Formula & Symmetry & Case & lab value & Functional & Remark & Calculated electronic band gap [eV] \\
\hline
BaMgBiF & P4/nmm & - & band gap = 0.9 eV (LaOAgS-type (1111) tetragonal, powder, diffuse reflectance) & DD-r2SCANH & - & 1.86 \\
NaCaRh4Ge4 & P4/mmm & - & - & DFT-r2SCAN & - & 0.00 \\
Na2OsO5(O2) & #4 & - & - & DFT-HSE06 & - & 2.98 \\
Cu2Rh3Al5 & P4/mmm & - & - & optB86b-vdW & - & 0.00 \\
Al2CO & P-4m2 & -1% biaxial strain in the (001) plane & - & RS-DDH & - & 2.05 \\
Rb2KUBr8 & #10 & - & - & DFT-HSE06 & - & 1.24 \\
Ba3Al2P4 & #15 & - & - & DFT-HSE06 & - & 1.76 \\
triiron aluminide & #225 & - & band gap = 0 eV (metallic, no gap) & DFT-HSE06 & - & 0.00 \\
Y4BiSbSe2 & #10 & - & - & r2SCAN+rVV10 & - & 0.00 \\
BaBiSe2F & P4/nmm & - & - & evGW0@r2SCAN & - & 0.76 \\
Sr6HoSc(BO3)6 & R-3 & - & - & DD-r2SCANH & 4f levels left out & 8.40 \\
Sc4CP2 & #55 & - & - & DFT-HSE06 & - & 0.00 \\
Cr3B4 & #71 & - & band gap = 0 eV (metallic, no gap) & v2-sregTM & - & 0.00 \\
Ge8Se7S & P-1 & - & - & DFT-HSE06 & - & 1.41 \\
Ca3SnI8 & #166 & - & - & DFT-HSE06 & - & 2.69 \\
BaZr(AsO4)2 & #12 & - & - & DFT-HSE06 & - & 5.74 \\